Computed values

Crystal, Space group, System, Functional, Remark, Result, expt.
Pt2Cu3, C2/m, -, r²SCAN, -, interband ε2 (3 eV) 12; interband ε2 (5 eV) 5.2, -
SrCu3Zn, Imma, -, r²SCAN, -, volume 18.9 Å³/atom, -
Ag2CdGeTe4, I-4, -, HSE, -, calculated band gap 0.79 eV, -
Cs2TcF6, P-3m1, -, rSCAN, -, density of states within about 0.2 eV of the Fermi level 1.829 states/eV per atom, -
Sr2ScRuO6, Fm-3m, -, GGA-PBEsol, not the ground state, density of states within about 0.4 eV of the Fermi level 0.304 states/eV per atom; spin polarisation near the Fermi level 17.56 %; largest spin moment on one atom 1.571 μB, "Sr2ScRuO6 (P21/c): ordered moment 1.97 μB (for Ru, 3 K, neutron powder diffraction)"
sinhalite (MgAlBO4), -, -, r²SCAN, -, calculated band gap 7.16 eV, -
Ta2VS6, Cm, -, HSE, -, calculated layer band gap 1.09 eV, -
Ba2La2ZnW2O12, R-3, electrons, r²SCAN with spin–orbit coupling, "The electrons are so heavy that they may hop rather than move in bands, which the calculation assumes", Seebeck coefficient at 900 K (doping 1e+18 per cm³) -821 μV/K; Seebeck coefficient at 900 K (doping 1e+19 per cm³) -622 μV/K; Seebeck coefficient at 900 K (doping 1e+20 per cm³) -424 μV/K; Seebeck coefficient at 900 K (doping 1e+21 per cm³) -224 μV/K, -
RbCrF6, R-3, -, r²SCAN+U, -, gap slope with pressure -32.6 meV/GPa; calculated gap slope with log volume 0.58 eV; calculated least direct gap slope with log volume 0.55 eV; log moment slope with log volume 0.00; hydrostatic bulk modulus 17.8 GPa, -
CsF2, I4/mmm, strained +5.4% in shear between [110] and [001], HISS, doubtful: the cell may not be fully relaxed; without LO-TO splitting, top optical phonon 299 cm-1, -
Ru4CoPtAl6, P4/mmm, -, WC, -, density of states within about 0.4 eV of the Fermi level 0.608 states/eV per atom, -
Hf4CB3, P4/mmm, -, MACE-MPA-0 (machine-learned potential), -, lowest optical phonon at the zone centre (negative if imaginary) 73.22 cm⁻¹, -
Ni2In-type CaH2, P63/mmc, holes, r²SCAN with spin–orbit coupling, -, Seebeck coefficient at 900 K (doping 1e+18 per cm³) 520 μV/K; Seebeck coefficient at 900 K (doping 1e+19 per cm³) 328 μV/K; Seebeck coefficient at 900 K (doping 1e+20 per cm³) 144 μV/K, -
Pb2Sn2SSe3, Pmm2, -, BEEF-vdW, doubtful: the gap is so narrow that the bands may be inverted, mean electron mass 0.11 m_e, -
C8HF7N2, P3_2, -, r²SCAN+rVV10, -, energy of formation -0.78 eV/atom, -
RaY2CoO5, Immm, -, r²SCAN+U, -, volume 14.1 Å³/atom, -